Calculated properties

According to r2SCAN, Co4La8Sr (I4/m) has an energy above hull of 86 meV/atom, a cohesive energy of 3.98 eV/atom, a states at Fermi level of 0.87 per eV per atom, an unenhanced Sommerfeld coefficient of 26.8 mJ/(mol K²) and a density of 5.75 g/cm³.
According to PBEsol+DMFT, ordered FeIn0.25Al0.75 (Pmmm) has an electronic heat capacity coefficient γ of 13.556 mJ/(mol K²).
At the r2SCAN level, MnPt5Sb (P4/mmm) shows an energy above hull of 0.0 meV/atom, a cohesive energy of 5.34 eV/atom, a states at Fermi level of 0.42 per eV per atom, an unenhanced Sommerfeld coefficient of 6.86 mJ/(mol K²), a density of 16.21 g/cm³ and a formation energy with spin-orbit coupling of -0.415 eV/atom.
At the PBEsol+DMFT level, Ga2Mn2Si (P-3m1) shows an electronic heat capacity coefficient γ of 81.05 mJ/(mol K²).
At the r2SCAN level, Ba2AgSn3 (Fmmm) shows an energy above hull of 0.0 meV/atom, a cohesive energy of 3.45 eV/atom, a states at Fermi level of 0.23 per eV per atom, an unenhanced Sommerfeld coefficient of 3.18 mJ/(mol K²), a density of 5.99 g/cm³ and a formation energy with spin-orbit coupling of -0.667 eV/atom.
At the r2SCAN+DMFT at 600 K with J = 0.2 eV, paramagnetic level, layered perovskite MoSr2O4 (j: 0.2, double counting: following, kelvin: 600) shows a paramagnet's gap by DMFT of 0.0 eV, a mass enhancement by DMFT of 1.46, an electronic heat capacity coefficient γ by DMFT, per formula unit of 9.4 mJ/(mol K²), a paramagnet's largest lasting local moment along one axis by DMFT of 0.44 μB and a largest instantaneous local moment along one axis by DMFT of 1.63 μB. As measured, MoSr2O4 (I4/mmm) has a band gap of 0 eV (a metal, no gap) and a Sommerfeld coefficient of 11.97 mJ/(mol K²) (below 10 K, by heat-pulse calorimetry, on a polycrystal).
According to r2SCAN+rVV10, Ba8GeN2 (C2/m) has an energy above hull of 106 meV/atom, a cohesive energy of 3.28 eV/atom, a states at Fermi level of 0.42 per eV per atom, an unenhanced Sommerfeld coefficient of 10.9 mJ/(mol K²) and a density of 3.45 g/cm³.
According to r2SCAN, Sc6ZnSe3S2 (C2/m) has an energy above hull of 45 meV/atom, a cohesive energy of 4.93 eV/atom, a states at Fermi level of 0.37 per eV per atom, an unenhanced Sommerfeld coefficient of 10.4 mJ/(mol K²) and a density of 4.52 g/cm³.
At the r2SCAN level, Pt4NiSr2Si3 (P-4m2) shows an energy above hull of 103 meV/atom, a cohesive energy of 5.35 eV/atom, a states at Fermi level of 0.51 per eV per atom, an unenhanced Sommerfeld coefficient of 12.0 mJ/(mol K²), a density of 10.03 g/cm³ and a formation energy with spin-orbit coupling of -0.837 eV/atom.
At the r2SCAN level, PtSc3Ge3 (C2/m) shows an energy above hull of 20 meV/atom, a cohesive energy of 5.18 eV/atom, a states at Fermi level of 0.42 per eV per atom, an unenhanced Sommerfeld coefficient of 6.86 mJ/(mol K²), a density of 7.04 g/cm³ and a formation energy with spin-orbit coupling of -0.979 eV/atom.
At the r2SCAN level, MgBaGe (P4/nmm) shows a vibrational entropy (50 K) of 16.5 J/(mol K), a vibrational entropy (100 K) of 45.6 J/(mol K), a vibrational entropy (200 K) of 88.5 J/(mol K), a vibrational entropy (298 K) of 116.4 J/(mol K), a vibrational entropy (600 K) of 167.7 J/(mol K) and a vibrational entropy (1000 K) of 205.5 J/(mol K).
At the PBEsol level, GeSi5C6 (C222) shows a lowest optical phonon at the zone centre (negative if imaginary) of 243.1 cm⁻¹, a mean linear thermal expansion coefficient at 300 K of 2.511 10⁻⁶/K, a mean Grüneisen parameter at 300 K of 0.734, a heat capacity at constant pressure at 300 K of 169.6 J/(mol K) and an entropy at 298.15 K of 113.12 J/(mol K).
According to r2SCAN, Sn7Cr8La21C12 (R3m) has an energy above hull of 0.0 meV/atom, a cohesive energy of 5.20 eV/atom, a states at Fermi level of 0.18 per eV per atom, an unenhanced Sommerfeld coefficient of 20.6 mJ/(mol K²), a density of 6.17 g/cm³ and a formation energy with spin-orbit coupling of -0.523 eV/atom.
According to r2SCAN+rVV10, CuZnO3H3Cl (P21/m) has an isochoric heat capacity (50 K) of 28.8 J/(mol K), an isochoric heat capacity (100 K) of 64.8 J/(mol K), an isochoric heat capacity (200 K) of 114.3 J/(mol K), an isochoric heat capacity (298 K) of 144.0 J/(mol K), an isochoric heat capacity (600 K) of 180.9 J/(mol K) and an isochoric heat capacity (1000 K) of 195.3 J/(mol K).
According to a learned potential, quasi-harmonic to first order, at constant pressure, without any electrons' part, on a structure that the potential relaxed and DFT didn't, monoclinic Sr2SiO4 has a heat capacity at constant pressure at 300 K by a learned potential of 131.6 J/(mol K). As measured, Sr2SiO4 (P21/c) has a heat capacity of 134.3 J/(mol K) (298.15 K, evaluated compilation).
At the PBEsol+DMFT level, Al2Ni3PdTi2 (P3m1) (-1% [1-100] uniaxial strain) shows an electronic heat capacity coefficient γ of 17.928 mJ/(mol K²).
According to r2SCAN, CrMgSe2 (P4/mmm) has an energy above hull of 27 meV/atom, a cohesive energy of 3.63 eV/atom, a states at Fermi level of 0.20 per eV per atom, an unenhanced Sommerfeld coefficient of 1.88 mJ/(mol K²) and a density of 4.95 g/cm³.
At the r2SCAN+U+rVV10 level, Cs2MoBrCl5 (I4mm) shows an isochoric heat capacity (50 K) of 101.7 J/(mol K), an isochoric heat capacity (100 K) of 161.1 J/(mol K), an isochoric heat capacity (200 K) of 201.6 J/(mol K), an isochoric heat capacity (298 K) of 213.3 J/(mol K), an isochoric heat capacity (600 K) of 221.4 J/(mol K) and an isochoric heat capacity (1000 K) of 223.2 J/(mol K).
At the r2SCAN+rVV10 level, Pb2K5S5 (C2/m) shows an energy above hull of 45 meV/atom, a cohesive energy of 3.23 eV/atom, a states at Fermi level of 0.19 per eV per atom, an unenhanced Sommerfeld coefficient of 5.4 mJ/(mol K²), a density of 3.49 g/cm³ and a formation energy with spin-orbit coupling of -1.016 eV/atom.
According to PBEsol+DMFT, ReCoS4 (Cmmm) has an electronic heat capacity coefficient γ of 15.240 mJ/(mol K²).
According to r2SCAN, SrSc3(BO3)4 (R32) has an energy above hull of 40 meV/atom, a cohesive energy of 6.74 eV/atom, a states at Fermi level of 0.33 per eV per atom, an unenhanced Sommerfeld coefficient of 15.6 mJ/(mol K²) and a density of 3.36 g/cm³.
According to r2SCAN, CrW2Ta (F-43m) has an energy above hull of 136 meV/atom, a cohesive energy of 6.80 eV/atom, a states at Fermi level of 0.50 per eV per atom, an unenhanced Sommerfeld coefficient of 4.68 mJ/(mol K²), a density of 16.29 g/cm³ and a formation energy with spin-orbit coupling of 0.051 eV/atom.
At the r2SCAN level, DyFe4Al8 (I4/mmm) shows an energy above hull of 0.0 meV/atom, a states at Fermi level of 0.47 per eV per atom, an unenhanced Sommerfeld coefficient of 14.6 mJ/(mol K²), a density of 5.27 g/cm³ and a net moment without 4f moments of 7.03 μB per formula unit.
According to ab initio molecular dynamics (r2SCAN, at a learned potential's melting point), Ti3Si2 (P4/mbm) has a heat of fusion by ab initio dynamics of 197.0 kJ/mol, a change of volume on melting of 6.7 %, a volume of the crystal at the calculated melting point, by ab initio dynamics of 16.35 Å³ per atom, a density of the melt at the calculated melting point, by ab initio dynamics of 3.81 g/cm³, a mean diffusion coefficient of the melt's atoms at the calculated melting point, by ab initio dynamics of 2.6 10⁻⁵ cm²/s and a density of states at the Fermi level of the melt at the calculated melting point, by ab initio dynamics of 0.96 per eV and atom.
According to r2SCAN, Ba2Mg4Sn3Ge (P-4m2) has an energy above hull of 33 meV/atom, a cohesive energy of 3.00 eV/atom, a states at Fermi level of 0.27 per eV per atom, an unenhanced Sommerfeld coefficient of 6.3 mJ/(mol K²), a density of 4.70 g/cm³ and a formation energy with spin-orbit coupling of -0.543 eV/atom.
At the r2SCAN level, Ni20Mn3P6 (Fm-3m) shows an energy above hull of 0.0 meV/atom, a cohesive energy of 4.68 eV/atom, a states at Fermi level of 0.23 per eV per atom, an unenhanced Sommerfeld coefficient of 15.7 mJ/(mol K²) and a density of 7.70 g/cm³.
At the r2SCAN level, Au2MgScSi2 (P-6m2) shows an energy above hull of 0.0 meV/atom, a cohesive energy of 4.27 eV/atom, a states at Fermi level of 0.30 per eV per atom, an unenhanced Sommerfeld coefficient of 4.26 mJ/(mol K²), a density of 8.22 g/cm³ and a formation energy with spin-orbit coupling of -0.643 eV/atom.
According to r2SCAN+U, NiZnSr3O6 (R-3c) has a vibrational entropy (50 K) of 13 J/(mol K), a vibrational entropy (100 K) of 58 J/(mol K), a vibrational entropy (200 K) of 157 J/(mol K), a vibrational entropy (298 K) of 240 J/(mol K), a vibrational entropy (600 K) of 410 J/(mol K) and a vibrational entropy (1000 K) of 547 J/(mol K).
According to PBEsol+DMFT, Au3Cu3Co2 (P2/m) has an electronic heat capacity coefficient γ of 146.88 mJ/(mol K²).
At the PBEsol+DMFT level, Mn6PdFe2 (C2/m) (remark: not the ground state) shows an electronic heat capacity coefficient γ of 86.958 mJ/(mol K²).
At the r2SCAN+U level, GaFeMgO4 (Imma) shows a vibrational entropy (50 K) of 3.5 J/(mol K), a vibrational entropy (100 K) of 18.9 J/(mol K), a vibrational entropy (200 K) of 66.5 J/(mol K), a vibrational entropy (298 K) of 112.7 J/(mol K), a vibrational entropy (600 K) of 216.3 J/(mol K) and a vibrational entropy (1000 K) of 301.0 J/(mol K).
At the PBEsol+DMFT level, TiTe2 (P63/mmc) shows an electronic heat capacity coefficient γ of 2.508 mJ/(mol K²).